Within DFT (PBEsol), AgZr (space group P4/nmm, no. 129) (same cell size and shape as TiAg) is found to have a ρ0λ within the basal plane of 10.87 10⁻¹⁶ Ω m² and a ρ0λ along c of 16.06 10⁻¹⁶ Ω m². HfZnN₂ (space group P3m1, no. 156) (element: Zn) was studied in DFT (PBE), where its principal EFG component Vzz at Zn equals -6.07 10²¹ V/m², its field-gradient asymmetry (Vxx − Vyy)/Vzz at the Zn nucleus equals 0.00, its CQ(⁶⁷Zn) equals 17.90 MHz and its highest zero-field nuclear quadrupole resonance (NQR) frequency of Zn-67 equals 5.37 MHz. In experiments on unstrained SiC (3C, F-43m), the hole mass is 0.45 m_e. 3C-SiC (space group F-43m) (+1.5% biaxial strain in the (110) plane) was studied in DFT-LDA, where its directionally averaged hole effective mass (harmonic mean) equals 0.518 m0, its strain energy equals 8.123 meV/atom and its mean in-plane stress (negative in compression) equals 8.403 GPa. Within r2SCAN meta-GGA, Al₂AgTi (space group P4/mmm, no. 123) is found to have a resistivity ρ at 300 K of 26.9 μΩ·cm. Within DFT (PBE), Zr₂RbF₉ (space group P321, no. 150) is found to have a calculated density of 2.80 g cm⁻³ and an atomization energy per atom of 5.57 eV per atom. PrRbSe₂ (space group R3̄m, no. 166) was studied in r2SCAN+rVV10, where its calculated density equals 4.86 g cm⁻³ and its ΔE vs. competing phases equals -153 meV/atom. Within r2SCAN meta-GGA, rhombohedral Fe₁₇Y₂ is found to have a ΔEf of 0.00 eV per atom. In the lab, WZn3N4 (Pmn21) shows a band gap of 4.0 eV (powder, diffuse reflectance). WZn₃N₄ (space group P6₃mc, no. 186) was studied in DD-r2SCANH with spin-orbit coupling, where its calculated VBM–CBM gap equals 4.31 eV.